Simulation summary

TM predicts that SrMg2AuGa [I4mm] has a density of states within about 0.4 eV of the Fermi level of 0.583 states/eV per atom.
rev-vdW-DF2 gives Ta<sub>2</sub>NbW<sub>5</sub> [Amm2] a density of states within about 0.4 eV of the Fermi level of 0.533 states/eV per atom.
r2SCAN-L predicts that CrWB8 [Pmn21] (at 8 GPa) has a density of states within about 0.4 eV of the Fermi level of 0.117 states/eV per atom.
HSE06 predicts that Sr<sub>5</sub>Ge<sub>3</sub> [I4/mcm] has a density of states within about 0.4 eV of the Fermi level of 0.347 states/eV per atom.
PBEsol gives a substitutional copper impurity at the bismuth site (Cu<sub>Bi</sub>) (site 2 of 2) in rhombohedral BaBiO<sub>3</sub> (1 of 6 replaced) (remark: doubtful: the moment doesn't fit the electron count, so bands are partly filled on this k-mesh) a density of states within about 0.4 eV of the Fermi level of 0.151 states/eV per atom, a spin polarisation near the Fermi level of -14.11 %, a net spin moment of the cell of 0.652 μB and a largest spin moment on one atom of 0.428 μB.
HSE06 predicts that CoAg<sub>2</sub>Cu<sub>2</sub> [Fmmm] has a density of states within about 0.4 eV of the Fermi level of 0.251 states/eV per atom, a spin polarisation near the Fermi level of -9.74 % and a largest spin moment on one atom of 1.900 μB.
PBEsol gives TiNbCo4Al2 [P4/mmm] a density of states within about 0.4 eV of the Fermi level of 0.600 states/eV per atom, a spin polarisation near the Fermi level of 31.07 %, a largest spin moment on one atom of 0.778 μB, a magnetocrystalline anisotropy (positive for an easy axis) of 0.005 meV/atom, a magnetocrystalline anisotropy per volume (positive for an easy axis) of 0.059 MJ/m³ and an orbital moment of the most magnetic element of 0.023 μB.
SOGGA gives Ag<sub>3</sub>Cu<sub>2</sub> [I4/mmm] (remark: doubtful) a density of states within about 0.4 eV of the Fermi level of 0.257 states/eV per atom.
TM predicts that PuGa [I4/mmm] has a density of states within about 0.4 eV of the Fermi level of 2.018 states/eV per atom, a spin polarisation near the Fermi level of 74.37 % and a largest spin moment on one atom of 5.280 μB.
PBEsol+SOC gives theta-MnN [I4/mmm] (uniaxially strained by +3% along [110]) a density of states within about 0.4 eV of the Fermi level of 0.437 states/eV per atom, a largest spin moment on one atom of 3.175 μB and a largest orbital moment on one atom, in size of 0.003 μB. When unstrained MnN (θ, tetragonally distorted rocksalt, I4/mmm) is measured, the ordered moment is 3.3 μB (for Mn, 298 K, neutron powder diffraction).
PBEsol predicts that Sc substituting for Ta in TaFe4Zn [F-43m] (1 in 4) has a density of states within about 0.4 eV of the Fermi level of 0.778 states/eV per atom, a spin polarisation near the Fermi level of -5.73 %, a net spin moment of the cell of 22.41 μB and a largest spin moment on one atom of 1.559 μB.
r2SCAN+rVV10 gives a substitutional gold impurity at the platinum site (Au<sub>Pt</sub>) in CoPtNiAl<sub>3</sub> [P4/mmm] (1 of 8 replaced) (remark: doubtful: the cells may differ in a second way, such as a distortion that only some of them made, so their differences needn't come from the stated change) a density of states within about 0.4 eV of the Fermi level of 0.394 states/eV per atom.
WC gives Ta<sub>4</sub>ReWMnCu [Pmm2] a density of states within about 0.4 eV of the Fermi level of 0.572 states/eV per atom.
rVV10 gives MnGa<sub>4</sub> [Im-3m] ((111) plane strained biaxially by +2%, remaining dimensions unchanged) a density of states within about 0.4 eV of the Fermi level of 0.419 states/eV per atom and a largest spin moment on one atom of 1.200 μB. Experimentally, MnGa4 (Im-3m) has an ordered moment of 0.8 μB (for Mn, at 1.5 K, by neutron powder diffraction, on a polycrystal).
optB88-vdW gives delta′-Ti<sub>2</sub>N a density of states within about 0.4 eV of the Fermi level of 0.497 states/eV per atom.
r2SCAN+D3(BJ)-ATM gives Ta9MoNb2C6 [P3m1] (far pair) a density of states within about 0.4 eV of the Fermi level of 0.308 states/eV per atom.
HSEsol predicts that a neutral magnesium antisite on the silver site (Mg<sub>Ag</sub>) (next to 6 Ag and 6 Ga) in MgAg<sub>5</sub>Ga<sub>6</sub> [C2/m] (36-atom simulation cell) has a density of states within about 0.4 eV of the Fermi level of 0.293 states/eV per atom.
r2SCAN predicts that La<sub>4</sub>Pd<sub>3</sub>O<sub>8</sub> [I4/mmm] ((001) plane strained biaxially by +1.6%, remaining dimensions unchanged) has a density of states within about 0.4 eV of the Fermi level of 0.152 states/eV per atom, an energy relative to the unstrained cell of 10.05 meV/atom and a mean in-plane stress, positive in tension of 6.598 GPa.
rev-vdW-DF2 predicts that a substitutional cadmium impurity at the silicon site (Cd<sub>Si</sub>) in 1T-SiTe<sub>2</sub> (1 of 9 replaced) (remark: doubtful) has a density of states within about 0.4 eV of the Fermi level of 0.443 states/eV per atom.
r2SCAN+D3(BJ)-ATM+SOC gives a neutral missing strontium atom (v<sub>Sr</sub>) (site 3 of 4) in Sr<sub>6</sub>IrRh [Amm2] (24-atom simulation cell) a density of states within about 0.4 eV of the Fermi level of 0.582 states/eV per atom.
r2SCAN+D3(BJ)-ATM gives Zr<sub>3</sub>TiV<sub>4</sub>Ge<sub>4</sub> [I4mm] a density of states within about 0.4 eV of the Fermi level of 0.483 states/eV per atom.
HSE06 gives Ba<sub>3</sub>ZnInGe<sub>2</sub> [C2/c] a density of states within about 0.4 eV of the Fermi level of 0.440 states/eV per atom.
PBEsol gives a neutral missing vanadium atom (Va<sub>V</sub>) (site 2 of 4) in V<sub>8</sub>GaC<sub>4</sub> [P-1] (26-atom simulation cell) a density of states within about 0.4 eV of the Fermi level of 0.681 states/eV per atom.
r2SCAN+rVV10 predicts that TiMo<sub>2</sub>TaSe<sub>8</sub> [Pmm2] has a density of states within about 0.4 eV of the Fermi level of 0.543 states/eV per atom.